{"compound": "cubic Sm3SnN", "space_group": "Pm-3m", "method": "PBEsol with Hubbard-I f levels", "calculated electronic gap Eg in the Hubbard-I treatment, where it is closed or a 4f state defines it [eV]": 0.0}
{"compound": "rhombohedral PbF3", "space_group": "R-3", "method": "r²SCAN+rVV10", "total magnetic moment per atom [Bohr magnetons per atom]": 0.00}
{"compound": "orthorhombic CaThF6", "space_group": "Cmmm", "method": "HSE06", "calculated Eg (direct) [eV]": 9.07}
{"compound": "orthorhombic TaRu3Si", "space_group": "Cmcm", "method": "PBE", "shear modulus [GPa]": 55, "tensile modulus [GPa]": 153}
{"compound": "NiAs-type iron mononitride", "method": "r2SCAN", "formation energy per atom [eV atom⁻¹]": 0.02}
{"compound": "trigonal SrLa4Ti4O15", "space_group": "P3c1", "method": "r2SCAN", "total magnetic moment per atom [Bohr magnetons per atom]": 0.00}
{"compound": "Ba2MnWO6", "space_group": "R-3m", "method": "r2SCAN", "site magnetic moment (max.) [Bohr magnetons]": 4.15, "saturation magnetisation μ_0M_s [T]": 0.00, "ferromagnetic stabilization energy relative to the lowest competing magnetic order [meV per magnetic atom]": -20, "measured": "Ba2MnWO6 (cubic double perovskite, Fm-3m): ordered moment 4.5 μB (for Mn, 2 K, neutron powder diffraction)"}
{"compound": "hexagonal YCo3ZnB", "space_group": "P6/mmm", "method": "r2SCAN", "remark": "the magnetic order is undecided", "site magnetic moment (max.) [Bohr magnetons]": 0.97, "saturation magnetisation μ_0M_s [T]": 0.33, "abs((N_↑ − N_↓)/(N_↑ + N_↓)) at EF [%]": 43, "ferromagnetic stabilization energy relative to the lowest competing magnetic order [meV per magnetic atom]": 4}
{"compound": "orthorhombic phosphorus oxynitride", "space_group": "Pca2_1", "method": "r²SCAN+rVV10", "ρ_calc [g/cm^3]": 2.92, "decomposition energy (negative if stable) [meV atom⁻¹]": 232, "atomization energy per atom [eV atom⁻¹]": 4.82}
{"compound": "trigonal Sn4C9Si3", "space_group": "P3m1", "method": "PBEsol", "average volume per atom [A^3/atom]": 12.4}
{"compound": "monoclinic nickel trialuminide", "space_group": "C2/m", "method": "vdW-DF-cx", "average volume per atom [A^3/atom]": 14.5}
{"compound": "hexagonal lithium phosphide", "space_group": "P6_3/mmc", "system": "+1% biaxial strain parallel to (0001)", "method": "PBEsol+D3", "remark": "without LO-TO splitting", "top zone-centre optical mode [1/cm]": 508}
{"compound": "CsCdScSe3", "space_group": "Cmcm", "method": "r²SCAN with independent particles and HSE06's gap, at long wavelengths", "IPA birefringence Δn(0) in the static limit": 0.185, "long-wavelength refractive index (IPA)": 2.37}
{"compound": "orthorhombic V3Pd7PH4", "space_group": "Pmmm", "method": "PBEsol", "formation energy per atom [eV atom⁻¹]": -0.20}
{"compound": "high-temperature monoclinic bismuth phosphate", "method": "r2SCAN", "ρ_calc [g/cm^3]": 6.19, "decomposition energy (negative if stable) [meV atom⁻¹]": -90, "atomization energy per atom [eV atom⁻¹]": 4.93, "measured": "density 6.323 g/cm³"}
{"compound": "cubic Na2ZnGe", "space_group": "F-43m", "method": "PBEsol+D3(BJ)", "D(E) averaged from about 0.2 eV below to about 0.2 eV above EF [states/eV per atom]": 0.074}